AgTlSe (space group Pnma), ε_biax = -2.4% in the (010) plane by hybrid DFT (HSE06) => lattice parameter a 8.259 Å, lattice constant b 4.790 Å, lattice constant c 7.441 Å, density 8.829 g/cm3, mean NN distance 2.860 Å, d_min(Ag–first shell) 2.660 Å; vs experiment: AgTlSe (Pnma): a = 7.476, b = 4.638, c = 8.69 Å (on the paper's own axes); unstrained AgTlSe (TiNiSi type, Pnma): density = 8.93 g/cm³ (X-ray diffraction)
TiRuAl2 (space group F-43m), ε_biax = +1.5% in the (111) plane by hybrid DFT (HSE06) => lattice parameter a 6.136 Å, density 5.836 g/cm3, mean NN distance 2.609 Å, d_min(Ti–first shell) 2.599 Å, longest Ti–neighbour distance in the first coordination sphere 2.676 Å, strain component in the direction normal to (111) -0.751 %
Cs2Hg6S7 (space group P42nm) by DFT (r2SCAN) => lattice parameter a 14.145 Å, lattice constant c 4.210 Å; vs experiment: a = 13.958, c = 4.159 Å (tetragonal)
Pt3Ni3Zn2 (space group Pmmm) by DFT (r2SCAN) => lattice parameter a 3.815 Å, lattice constant b 3.863 Å, lattice constant c 7.094 Å, density 14.17 g/cm3, mean NN distance 2.589 Å
GeSiO4 (space group Cmmm) by DFT (r2SCAN) => lattice parameter a 6.045 Å, lattice constant b 6.111 Å, lattice constant c 2.770 Å, density 5.345 g/cm3, mean NN distance 1.803 Å
La2Ru3CoGa4 (space group P-4m2) by DFT (r2SCAN) => lattice parameter a 4.379 Å, lattice constant c 9.603 Å, density 8.284 g/cm3, mean NN distance 2.603 Å
CaAuSb (space group Amm2) by DFT (r2SCAN) => lattice parameter a 4.303 Å, lattice constant b 4.598 Å, lattice constant c 7.956 Å, density 7.570 g/cm3, mean NN distance 2.906 Å, average nearest-neighbor distance around Ca (CN = 12) 3.416 Å
cubic perovskite CsCaCl3 (space group Pm-3m) by revPBE => lattice parameter a 5.573 Å; vs experiment: a = 5.399 Å (cubic perovskite, 260 K, neutron powder diffraction)
BeAl2SiN4 (space group I-42m), Cd substituting for Al, 1 in 16 by DFT (r2SCAN) => lattice parameter a 4.233 Å, lattice constant c 8.519 Å, mean distance between the dopant and its 4 nearest neighbours 2.118 Å, relative change in volume per atom 1.474 %
FeCuS (space group P4/nmm) by DFT (PBEsol) (remark: doubtful) => lattice parameter a 2.697 Å, lattice constant c 10.39 Å, ⟨d_NN⟩ (S site, 4-fold coordination) 2.202 Å
Cd5Hg3Se6Te2 (space group P1) by DFT (r2SCAN) => lattice parameter a 4.433 Å, lattice constant b 9.858 Å, lattice constant c 11.71 Å
InGaP2 (space group P3m1), at p = 0.5 GPa by DFT (r2SCAN) => lattice parameter a 3.991 Å, lattice constant c 6.608 Å, density 4.490 g/cm3, mean NN distance 2.408 Å, d_min(Ga–first shell) 2.357 Å, longest Ga–neighbour distance in the first coordination sphere 2.420 Å